Calculations on AuS3Sb (P31m) with r²SCAN+rVV10 yield a formation enthalpy of -0.08 eV/atom.
Calculations on CoRhTi2 (P4/mmm) with DFT-r2SCAN (remark: metallic, and in good metals electrons carry most of the heat) yield a B/G ratio of 2.35, a longitudinal wave velocity of 6.16 km/s, a shear wave velocity of 3.21 km/s, an average sound speed v_avg of 3.59 km/s, a T_Debye of 443 K and a minimum lattice contribution to the thermal conductivity of 1.2 W m-1 K-1.
With r²SCAN + spin-orbit coupling, we obtain for holes in AgIn2SbTe2 (I-4m2) (remark: The undoped crystal's own electrons and holes change the coefficient by 10 μV/K or more up to 10¹⁹ per cm³ at 300 K, up to 10¹⁹ at 600 K and up to 10²⁰ at 900 K, and the second set's often at heavier doping and lower temperature too. Those values, of which some even have their sign reversed, hang on the gap, and on giving electrons and holes the same relaxation time. r2SCAN usually makes a gap too narrow. HSE06 gives these bands a gap of 0.28 eV) a peak relaxation-time-normalized power factor at 600 K with S at least 100 μV K⁻¹ in absolute value of 15 ×10¹⁰ W/(m K² s).
Calculations on Al2NiRu (Fm-3m) with DFT-r2SCAN yield a volume per atom of 12.5 Å3/atom.
As measured, KMnF3 (Pm-3m) has a C44 of 25.6 GPa (perovskite, single crystal, 298 K, Brillouin light scattering). Calculations on cubic perovskite potassium manganese fluoride with SCAN yield a c33 of 132 GPa, a c44 of 23.3 GPa and a c66 of 23.3 GPa.
With DFT-r2SCAN, we obtain for ordered In0.5Ga0.5 (P21/m) a nearest-neighbour spacing d(Ga–Ga) of 2.74 Å and a NN In–Ga separation of 2.92 Å.
Calculations on F incorporated on the Se sublattice (FSe) in ordered WSe0.5S1.5 (Pm) (at the allowed chemical potentials that minimize its formation energy) with r²SCAN+rVV10 with HSE06 band edges yield an E_f(q = +1, E_F = E_VBM) of 1.01 eV, an E_f(q = 0, E_F = E_VBM) of 1.80 eV and an E_f(q = -1, E_F = E_VBM) of 3.03 eV.
With DFT-r2SCAN, we obtain for BaGaSnH (P3m1) a stiffness matrix element C11 of 107 GPa, a stiffness matrix element C12 of 21.4 GPa, a stiffness matrix element C13 of 20.3 GPa, a stiffness matrix element C33 of 55.0 GPa, a stiffness matrix element C44 of 32.6 GPa and a stiffness matrix element C14 of -14.1 GPa.
With rev-vdW-DF2, we obtain for an Al4CoCu2(110) slab (C2/m) (7.9-Å-thick slab) a mean density of states in a window of roughly ±0.2 eV centred on E_F of 0.524 states/eV per atom.
Calculations on holes in AsB2P (I-42d) with HSE06 + spin-orbit coupling yield a thermopower S with 1e+18 carriers/cm³ at 600 K of 580 uV/K, a thermopower S with 1e+19 carriers/cm³ at 600 K of 384 uV/K, a thermopower S with 1e+20 carriers/cm³ at 600 K of 202 uV/K and a thermopower S with 1e+21 carriers/cm³ at 600 K of 69 uV/K.
With DFT-r2SCAN, we obtain for IrNi6Zn3 (P21/m) a Ni 3d orbital occupancy per atom of 8.9, a normalized first moment of the occupied Ni 3d projected density of states about E_F of -1.90 eV, an Ir 5d orbital occupancy per atom of 8.0, a normalized first moment of the occupied Ir 5d projected density of states about E_F of -3.85 eV, a Zn 3d orbital occupancy per atom of 10 and a normalized first moment of the occupied Zn 3d projected density of states about E_F of -7.49 eV.
With DFT-r2SCAN, we obtain for spinel mercury chromium sulfide (temperature: 600 K) a phonon frequency below which 50% of the heat is carried of 91 cm⁻¹ and a phonon frequency below which 90% of the heat is carried of 197 cm⁻¹.
Calculations on Na5S6Ti2 (C2/c) with DFT-r2SCAN yield a formation enthalpy of -1.47 eV/atom.
Experimentally, unstrained ZrS2 (1T trigonal, P-3m1) has a highest zone-centre phonon of 334 cm⁻¹ (300 K, micro-Raman spectroscopy). Calculations on ZrS2 (P63mc) (+3% uniaxial strain along [11-20], other dimensions held) with HSE06+D3 (remark: without LO-TO splitting) yield a top zone-centre optical mode of 350 cm⁻¹.
Calculations on Ir3Sn4Sr2Zn (P-4m2) with DFT-r2SCAN yield a real part of the dielectric function at 633 nm of -3.0 and an ε_2 at 633 nm of 12.
With r²SCAN+rVV10, we obtain for amorphous Al66Hf25La9 oxide (remark: a learned potential made the glass) a density (d) of 5.354 g/cm³, a Young modulus of 131.124 GPa, an average cation coordination of 5.223, a bond length averaged over all bonds of 1.984 Å and a formation energy relative to the pure elements of -3.404 eV/atom.